First-principles data

PET-OMAD-S+D3(BJ) (machine-learned potential) run on cubic titanium disulfide, +2.25% equibiaxial strain in (001) (remark: without LO-TO splitting) finished: top zone-centre optical mode = 380 cm⁻¹
PET-OMAD-S (machine-learned potential) run on hexagonal cadmium telluride (remark: without LO-TO splitting) finished: top zone-centre optical mode = 144 cm⁻¹; vs expt.: CdTe (F-43m): highest zone-centre phonon = 141 cm⁻¹ (Raman scattering)
DFT (r2SCAN) run on chalcopyrite BeCN2 in I-42d (remark: without LO-TO splitting) finished: top zone-centre optical mode = 1109 cm⁻¹
DFT-PBEsol run on beta-Sn in I41/amd, at 1.5 GPa (remark: without LO-TO splitting) finished: top zone-centre optical mode = 139 cm⁻¹; vs expt.: Sn (beta-Sn, body-centred tetragonal, I41/amd) at ambient pressure: highest zone-centre phonon = 125.1 cm⁻¹ (300 K, Raman scattering)
DFT-PBEsol run on vacancy-ordered double perovskite cesium hexachlorostannate in Fm-3m, at p = 1.5 GPa (remark: without LO-TO splitting) finished: top zone-centre optical mode = 300 cm⁻¹; vs expt.: Cs2SnCl6 (vacancy-ordered double perovskite, Fm-3m) at ambient pressure: highest zone-centre phonon = 308 cm⁻¹ (powder, Raman spectroscopy)
r²SCAN+D4 run on LuOCl (lutetium oxychloride) in R-3m (remark: without LO-TO splitting) finished: top zone-centre optical mode = 507 cm⁻¹
DFT-PBE run on B2 RhIn (remark: without LO-TO splitting) finished: top zone-centre optical mode = 166 cm⁻¹
DFT-PBEsol run on InBN2 in P-4m2 (remark: without LO-TO splitting) finished: top zone-centre optical mode = 881 cm⁻¹
DFT (LDA) run on clausthalite (lead selenide) (remark: without LO-TO splitting) finished: top zone-centre optical mode = 57 cm⁻¹; vs expt.: zone-centre TO phonon = 44 cm⁻¹ (300 K)
DFT (r2SCAN) run on CdHfF6 in R-3 (remark: without LO-TO splitting) finished: top zone-centre optical mode = 640 cm⁻¹
PET-OMAD-S (machine-learned potential) run on CaCdC2O6 in R-3 (remark: without LO-TO splitting) finished: top zone-centre optical mode = 1391 cm⁻¹
r²SCAN+rVV10 run on Y2O2(CN2) in P-3m1 (remark: without LO-TO splitting) finished: top zone-centre optical mode = 2135 cm⁻¹
DFT (r2SCAN) run on LiBeSi2P in P3m1 (remark: without LO-TO splitting) finished: top zone-centre optical mode = 580 cm⁻¹
DFT-PBEsol run on ordered Hg0.5Mg0.5S in R3m (remark: without LO-TO splitting) finished: top zone-centre optical mode = 329 cm⁻¹
DFT-PBEsol run on 3C-silicon carbide in F-43m, +0.5% equibiaxial strain in (001) (remark: without LO-TO splitting) finished: top zone-centre optical mode = 783 cm⁻¹; vs expt.: unstrained SiC (3C (zinc blende), F-43m): highest zone-centre phonon = 797.5 cm⁻¹ (292 K, FTIR reflectance)
DFT-PBEsol run on antiperovskite Na3OCl, +1.5% equibiaxial strain in (001) (remark: without LO-TO splitting) finished: top zone-centre optical mode = 425 cm⁻¹
r²SCAN+rVV10 run on LiSc(SO4)2 in P-4 (remark: without LO-TO splitting) finished: top zone-centre optical mode = 1293 cm⁻¹
r²SCAN+rVV10 run on Sr3SnI8 in R-3m (remark: without LO-TO splitting) finished: top zone-centre optical mode = 161 cm⁻¹
DFT (r2SCAN) run on Pt2Si (diplatinum silicide) in I4/mmm, -3% equibiaxial strain in (001) (remark: without LO-TO splitting) finished: top zone-centre optical mode = 355 cm⁻¹
DFT-PBEsol run on LiGaS2 in I-42d (remark: without LO-TO splitting) finished: top zone-centre optical mode = 382 cm⁻¹
r²SCAN+rVV10 run on ZnSO4 (zinc sulfate) in Cmcm (remark: without LO-TO splitting) finished: top zone-centre optical mode = 1238 cm⁻¹
DFT-PBEsol run on LiYS2 in R-3m (remark: without LO-TO splitting) finished: top zone-centre optical mode = 309 cm⁻¹
DFT-PBEsol run on RuSe2 in Pa-3, at 4.5 GPa (remark: without LO-TO splitting) finished: top zone-centre optical mode = 297 cm⁻¹
DFT-PBEsol run on ordered Sc0.5Al0.5N in P4/nmm (remark: without LO-TO splitting) finished: top zone-centre optical mode = 771 cm⁻¹
DFT-PBEsol run on ordered Mg0.5Zn0.5Te in R3m (remark: without LO-TO splitting) finished: top zone-centre optical mode = 265 cm⁻¹
DFT-PBEsol run on wurtzite indium antimonide, wurtzite input cell (remark: without LO-TO splitting) finished: top zone-centre optical mode = 175 cm⁻¹; vs expt.: InSb (zincblende, F-43m): highest zone-centre phonon = 179.6 cm⁻¹ (300 K, polarized micro-Raman)
vdW-DF-cx run on CuIr in P4/mmm (remark: without LO-TO splitting) finished: top zone-centre optical mode = 251 cm⁻¹
PET-OMat-S (machine-learned potential) run on CdP2O6 (cadmium metaphosphate) in P-31m (remark: without LO-TO splitting) finished: top zone-centre optical mode = 872 cm⁻¹
PET-OMAD-S (machine-learned potential) run on NbAs2 (niobium diarsenide) in C2/m (remark: without LO-TO splitting) finished: top zone-centre optical mode = 276 cm⁻¹; vs expt.: highest zone-centre phonon = 300 cm⁻¹ (monoclinic, single crystal, 10 K, polarized Raman scattering)
SevenNet-0 (machine-learned potential) run on GaAlO3 in I4/mcm (remark: without LO-TO splitting) finished: top zone-centre optical mode = 1188 cm⁻¹
MACE-MPA-0 (machine-learned potential) run on LiGa in Fd-3m, -3% biaxial strain in the (001) plane, other dimensions held (remark: without LO-TO splitting) finished: top zone-centre optical mode = 364 cm⁻¹
r²SCAN+rVV10 run on Tl2SnS3 in C2/m (remark: without LO-TO splitting) finished: top zone-centre optical mode = 371 cm⁻¹